Computed values

Within DFT (r2SCAN), SnPtLa (space group P-6m2, hexagonal) is found to have a rigidity modulus of 27 GPa and a Young's modulus of elasticity of 74 GPa.
Bi2SeS2 (space group R-3m, rhombohedral) was studied in r2SCAN+rVV10 (remark: without LO-TO splitting), where its top zone-centre optical mode equals 260 cm-1.
VSiB (space group Pmmm) was studied in DFT (r2SCAN), where its calculated density equals 4.98 g/cc, its formation energy with respect to competing phases equals 23 meV atom⁻¹, its cohesive energy of the solid equals 5.78 eV atom⁻¹ and its electronic density of states at the Fermi level N(E_F) equals 0.26 per eV per atom.
TaSbS2 (space group P-6m2, hexagonal) was studied in r2SCAN+SOC, where its density of states within about 0.2 eV of the Fermi energy equals 0.251 states/eV per atom.
Within DFT (r2SCAN), Al2Si4O11 (space group P1, triclinic) is found to have a heat of formation of -3.08 eV atom⁻¹.
VTiC2 (space group P4/mmm, tetragonal) was studied in DFT (LDA), where its mean atomic volume equals 9.1 Å3/atom.
Within DFT (r2SCAN), rock-salt lanthanum monotelluride (space group Fm-3m, cubic) is found to have an electron-phonon coupling constant λ of 0.499 and a conduction-electron mean free path at room temperature of 4.875 nm.
Within DFT (r2SCAN), PtNb (space group P63/mmc, hexagonal) is found to have a heat of formation of -0.24 eV atom⁻¹.
Within DFT-PBE, AlCuF6 (space group P21/c, monoclinic) is found to have a calculated density of 3.61 g/cc, a formation energy with respect to competing phases of 8 meV atom⁻¹ and a cohesive energy of the solid of 4.15 eV atom⁻¹.
PbInMg10 (space group P-62m, hexagonal) was studied in DFT-PBEsol, where its calculated density equals 3.417 g/cc, its mean nearest-neighbor separation equals 3.144 Å, its a equals 5.557 Å, its lattice constant c equals 10.27 Å and its mean distance between the indium site and the 12 closest atoms equals 3.175 Å.
HfTaN2 (space group P-6m2) was studied in DFT-PBEsol, where its a equals 3.017 Å, its lattice constant c equals 5.519 Å, its calculated density equals 14.79 g/cc and its mean nearest-neighbor separation equals 2.207 Å.
KFeS2 (space group C2) was studied in DFT (r2SCAN), where its largest atomic magnetic moment equals 3.44 Bohr magnetons, its saturation magnetization equals 0.00 T and its min(E_non-FM) − E_FM equals -409.4 meV per magnetic atom. As measured, KFeS2 (C2/c) has an ordered moment of 2.43 μB (for Fe, moment 13 deg from chain axis).
U3Si2C (space group P4/mbm, tetragonal) was studied in DFT (r2SCAN), where its magnetization M equals 0.00 μ_B/atom.
Within r2SCAN+rVV10, sodium hexabromoplatinate(IV) (space group R-3, rhombohedral) is found to have a mean atomic volume of 27.5 Å3/atom.
Cu5La4Sb8 (space group P4mm, tetragonal) was studied in DFT (r2SCAN), where its magnetization M equals 0.00 μ_B/atom.
germanium difluoride (space group P21/c, monoclinic) was studied in r2SCAN+rVV10, where its calculated density equals 3.56 g/cc, its formation energy with respect to competing phases equals 109 meV atom⁻¹ and its cohesive energy of the solid equals 4.06 eV atom⁻¹. In the lab, GeF2 (P212121) shows a cohesive energy of 4.19 eV per atom (heats of formation). In the lab, GeF2 (orthorhombic, P212121) shows a density of 3.64 g/cm³ (298 K).
indium(I) iodide (space group Cmcm, orthorhombic) (at p = 3 GPa) was studied in PET-OMAD-S (machine-learned potential), where its G_VRH equals 14.33 GPa, its aggregate Young's modulus Y (VRH) equals 37.99 GPa, its Poisson's ratio (Voigt–Reuss–Hill average) equals 0.325, its longitudinal wave speed c_L in a polycrystal equals 2.915 km/s, its aggregate shear-wave velocity V_S equals 1.484 km/s and its Debye temperature (elastic) equals 157.9 K.
ScAl2N3 (space group I-4m2) (-1% uniaxial strain along [110]) was studied in DFT-PBEsol, where its bulk modulus B_0 equals 181 GPa.
Within DFT (r2SCAN), the NiTaB2 (101) surface (space group Pnma, orthorhombic) (ISPIN = 1) is found to have a surface energy γ of 3.09 J m-2.
Within DFT (LDA), CuIrW2 (space group Pmm2, orthorhombic) (keeping the W2IrPt lattice) is found to have a density of states within about 0.2 eV of the Fermi energy of 0.673 states/eV per atom and a Fermi velocity averaged over the Fermi surface of 3.924 10⁵ m/s.
anatase (titanium dioxide) was studied in DFT-PBEsol, where its lowest q = 0 optical phonon frequency ν_opt (minus sign if imaginary) equals 139.5 cm-1 and its average high-frequency dielectric constant equals 6.716. In experiments on TiO2 (I41/amd), the electronic permittivity is 6.25 (anatase, single crystal, from square of refractive index).
Within a calculation of effective masses (r2SCAN on HSE06's structure, without spin-orbit coupling), WHgBa2O6 (space group I4/m, tetragonal) is found to have a lowest hole effective mass in any crystal direction of 0.62 m_0, a maximum eigenvalue of the hole effective-mass tensor of 3.33 m_0, a vertical energy spacing from the valence band edge to the next band below of 0.08 eV, a minimum interband spacing to the next-higher band over near-edge electron states of 0.93 eV and a closest approach in energy of the top valence band to the next lower band around the VBM of 0.02 eV.
Within DFT-PBEsol, wurtzite boron phosphide (space group P63mc, hexagonal) is found to have a lowest q = 0 optical phonon frequency ν_opt (minus sign if imaginary) of 209.6 cm-1, an orientation-averaged phonon thermal conductivity at room temperature of 432.9 W/(m K), a κ_L perpendicular to c at room temperature of 465.1 W/(m K), a κ_L along the c axis at room temperature of 368.4 W/(m K) and a mean κ_lat of the monoisotopic crystal at room temperature of 472.2 W/(m K). In experiments on BP (F-43m), the thermal conductivity is 540 W/(m K) and the thermal conductivity is 350 W/(m K) (300 K). In experiments on BP (zincblende, F-43m), the thermal conductivity is 4.6 W/(cm K).
Within hybrid DFT (HSE06), Mg4CaO5 (space group R-3m, rhombohedral) is found to have a mean atomic volume of 10.1 Å3/atom.
Within PET-OMAD-S (machine-learned potential), layered lithium cobalt oxide (at p = 15 GPa) is found to have a G_VRH of 120.9 GPa, an aggregate Young's modulus Y (VRH) of 304.4 GPa, an elastic constant C11 of 467.7 GPa, an elastic constant C12 of 156.8 GPa, an elastic constant C13 of 113.2 GPa and an elastic constant C33 of 273.0 GPa. In experiments on LiCoO2 (R-3m) at ambient pressure, the shear modulus is 80 GPa (pulse-echo ultrasound) and the Young's modulus is 198 GPa (pulse-echo ultrasound).
Within PET-OMAD-S (machine-learned potential), Mg2SrN2 (space group P-3m1, trigonal) is found to have a mean atomic volume of 14.2 Å3/atom.
Rh3Fe (space group P63/mmc, hexagonal) was studied in DFT (r2SCAN) (remark: the magnetic order is undecided), where its largest atomic magnetic moment equals 3.40 Bohr magnetons, its saturation magnetization equals 0.00 T, its absolute spin polarisation at the Fermi level equals 0.0 % and its min(E_non-FM) − E_FM equals -3 meV per magnetic atom.
Si2GeSn (space group P-4m2) (+1% biaxial strain in the (110) plane) was studied in PET-MAD-S 1.6 (machine-learned potential) (remark: without LO-TO splitting), where its top zone-centre optical mode equals 375 cm-1.
ordered In0.25Al0.75P (space group P-4m2, tetragonal) was studied in PBEsol+D3 (remark: doubtful: it includes the strain energy of another functional's geometry), where its heat of formation equals -0.48 eV atom⁻¹.
Within DFT (r2SCAN), Re2CaGe2 (space group I4/mmm, tetragonal) is found to have a mean atomic volume of 18.2 Å3/atom.
Within DFT-PBE, TaTiAl2 (space group P4/mmm) (1 + 1 superlattice) is found to have a computed band gap of 0.00 eV.
AlIn2PAs2 (space group Cm, monoclinic) (at p = 4 GPa) was studied in HSE06@PBE, where its computed smallest valence-to-conduction band gap at the same k-point equals 1.502 eV.